First-principles data

Calculations on ZnBeSe2 [P3m1] with r2SCAN yield a u_rms of Zn along c at 298 K of 0.097 Å, an rms thermal displacement of Zn atoms normal to the c axis at 298 K of 0.105 Å, a u_rms of Be along c at 298 K of 0.098 Å, an rms thermal displacement of Be atoms normal to the c axis at 298 K of 0.103 Å, a u_rms of Se along c at 298 K of 0.081 Å and an rms thermal displacement of Se atoms normal to the c axis at 298 K of 0.088 Å. Calculations on electrons in In2Ge2O7 [Fd-3m] with HSE06 with spin–orbit coupling yield a peak relaxation-time-normalized power factor at 300 K of 2.0 ×10¹⁰ W/(m K² s), a peak relaxation-time-normalized power factor at 600 K of 5.6 ×10¹⁰ W/(m K² s) and a peak relaxation-time-normalized power factor at 900 K of 10 ×10¹⁰ W/(m K² s). Calculations on NaAlTe2 [I4/mcm] with r2SCAN+rVV10 yield a phonon contribution to the Helmholtz free energy (T = 50 K) of 25 meV per atom, a phonon contribution to the Helmholtz free energy (T = 100 K) of 18 meV per atom, a phonon contribution to the Helmholtz free energy (T = 200 K) of -9 meV per atom, a phonon contribution to the Helmholtz free energy (T = 298 K) of -46 meV per atom, a phonon contribution to the Helmholtz free energy (T = 600 K) of -205 meV per atom and a phonon contribution to the Helmholtz free energy (T = 1000 K) of -475 meV per atom. Calculations on Y4Fe3Al16 [P4/mmm] with r2SCAN yield a nearest-neighbour bond length d(Fe–Al) of 2.38 Å, a nearest-neighbour Al–Al distance of 2.60 Å and a nearest-neighbour bond length d(Y–Al) of 3.02 Å. With HSE06, we obtain for F on O's site next to a vacancy of O in anatase TiO2 [I41/amd] a total magnetization for charge state q = +3 of 0 μB. Calculations on La2FeZnO6 [R-3] (15 GPa) with PBEsol yield a lowest optical phonon frequency at Γ (imaginary shown as negative) of 73.06 cm-1. Calculations on BaAs2 [C2/c] with PET-OMat-S (machine-learned potential) yield a lowest optical phonon frequency at Γ (imaginary shown as negative) of 43.77 cm-1. With r2SCAN, we obtain for SrLa3V4O16 [P-4m2] an average frequency weighted by the Sr partial VDOS of 141 cm-1, an average frequency weighted by the La partial VDOS of 123 cm-1, an average frequency weighted by the V partial VDOS of 388 cm-1 and an average frequency weighted by the O partial VDOS of 393 cm-1. With r2SCAN, we obtain for Fe15Si [Pm-3m] a saturation magnetic polarisation J_s of 2.42 T and a spin polarization P at the Fermi energy of -38 %. With r2SCAN, we obtain for BaScBSe4 [P21/m] a nearest-neighbour bond length d(B–Se) of 2.04 Å, a nearest-neighbour bond length d(Sc–Se) of 2.65 Å and a nearest-neighbour bond length d(Ba–Se) of 3.14 Å. With r2SCAN+rVV10, we obtain for Ag2GaTe3 [Cc] a rigidity modulus of 9.1 GPa, a Young's modulus of 25.9 GPa, a Poisson coefficient of 0.41, a ρ_calc of 6.13 g cm⁻³, a modulus of hydrostatic compression of 49.5 GPa and an elastic anisotropy (universal index) of 2.1. With r2SCAN+rVV10, we obtain for RbTlGeI4 [I4mm] a band center ε_4s − E_VBM of occupied Ge states of -7.26 eV, a Ge 4p orbital occupancy per atom of 2.0, an I 5p orbital occupancy per atom of 5.3 and a band center ε_5p − E_VBM of occupied I states of -2.35 eV. With r2SCAN, we obtain for La3NbO7 [Pnma] an EFG V_zz (Nb) of 5.85 ×10²¹ V/m², a Nb-site field-gradient asymmetry parameter of 0.46, a Nb quadrupolar coupling magnitude of 45.3 MHz and a highest-frequency Nb NQR line of 7.41 MHz. Calculations on CsNaLa2Th5Sb8 [P3m1] with r2SCAN+rVV10 yield a formation energy per atom of -1.09 eV atom⁻¹. Calculations on MgRh2Si [P4/mmm] with r2SCAN yield a rigidity modulus of 62.0 GPa, a Young's modulus of 164 GPa, a Poisson coefficient of 0.32, a ρ_calc of 7.86 g cm⁻³, a modulus of hydrostatic compression of 137 GPa and an elastic anisotropy (universal index) of 3.4. Calculations on Cs3CaNp3S8 [R-3m] with r2SCAN+rVV10 yield a volume per atom of 31.0 A^3/atom. With r2SCAN, we obtain for FeBiO4 [Cmmm] an average DOS within approximately ±0.4 eV of the Fermi level of 0.123 states/eV per atom, a spin polarisation of the electronic states near the Fermi level of 64.74 % and a maximum spin magnetic moment on a single atom of 4.053 μB. With r2SCAN+rVV10, we obtain for Pb(PF6)F [P-1] a formation energy relative to the convex hull of 0.0 meV per atom, an atomisation energy per atom of 4.25 eV atom⁻¹, a ρ_calc of 5.67 g cm⁻³ and a DFT+SOC formation energy of -2.779 eV atom⁻¹. Calculations on MgCoZn2 [I4/mmm] with r2SCAN yield a saturation magnetic polarisation J_s of 0.24 T and a spin polarization P at the Fermi energy of -17 %. With HISS, we obtain for cubic hafnium(IV) nitride [I-43d] (ε_[111] = +1.2%, uniaxial) a calculated energy gap of 2.44 eV. As measured, unstrained Hf3N4 (I-43d) has a band gap of 2.05 eV (soft X-ray absorption and emission spectroscopy). With the RPA on formation and cohesion (on r2SCAN's orbitals), we obtain for orthorhombic barium disilicide a formation energy E_f at the RPA level of -0.41 eV atom⁻¹ and an atomisation energy per atom within the random phase approximation (RPA) of 3.99 eV atom⁻¹. Experimentally, it has a formation enthalpy of -36.6 kcal/mol (298 K). With r2SCAN+U, we obtain for Pb2MnV2O8(OH) [P21/m] a net magnetic moment μ of 0.27 Bohr magnetons per atom. With r2SCAN, we obtain for BaSc2F8 [C2/m] a high-frequency edge of the phonon DOS of 546 cm-1, a highest zone-center longitudinal optical phonon frequency of 546 cm-1, a mean phonon frequency of 276 cm-1, a θ_D (from mean phonon frequency) of 530 K, a largest phonon DOS gap of 0 cm-1 and a zero-point vibrational energy of 51.4 meV per atom. Calculations on Zn6HgS6Se [R3m] with HSE06 yield a lowest optical phonon frequency at Γ (imaginary shown as negative) of 25.80 cm-1. With r2SCAN with HSE06 band edges, we obtain for B on Ge's site in Ca3Ge4 [P63/m] (site 2d at 2/3 1/3 0.25, in the growth that favours it most) a defect formation enthalpy with the Fermi energy at midgap of 1.35 eV. Calculations on HfTe4Cl6 [P-1] with r2SCAN+rVV10 yield a formation energy per atom of -1.18 eV atom⁻¹. With r2SCAN+U, we obtain for Cr(PO4)F [C2/c] (evaluated at temperature T = 300 K) a third- to second-order force ratio F_3/F_2 in percent at classical thermal displacements of 16, a percentage contribution of four-phonon processes to the scattering of heat-carrying phonons of 18 and a Wigner coherence term as a percentage of total κ_L of 5. With r2SCAN+U, we obtain for BaLa3Cr3TiO12 [Pmmm] a formation energy relative to the convex hull of 26 meV per atom and a ρ_calc of 6.61 g cm⁻³. With r2SCAN, we obtain for ScTiRu2 [P4/mmm] an unscreened Drude ħω_p of 6.16 eV, a minimum principal-axis bare plasma energy ħω_p,min of 5.98 eV, a lowest volume plasmon energy E_p of 11.23 eV, a fraction of incident sunlight absorbed by an opaque specimen of 42 %, a visible light transmission (VLT) through a 10 nm film of 14 % and a spectral width of the hyperbolic regime of 0.00 eV. With RPA+ on r2SCAN's orbitals, we obtain for Al(i) migration in tetragonal strontium titanate (q = +3) (remark: this method missed its lab check) an activation energy for 3D migration of 0.40 eV. Calculations on AuAl [P63/mcm] with LDA yield an average DOS within approximately ±0.4 eV of the Fermi level of 0.214 states/eV per atom. With r2SCAN, we obtain for Sc3HfPd4 [R-3m] a Sc 3d orbital occupancy per atom of 1.7, a Sc 3d-band center vs. E_F (occupied states) of -2.43 eV, a Hf 5d orbital occupancy per atom of 2.9, a Hf 5d-band center vs. E_F (occupied states) of -2.88 eV, a Pd 4d orbital occupancy per atom of 9.2 and a Pd 4d-band center vs. E_F (occupied states) of -3.82 eV.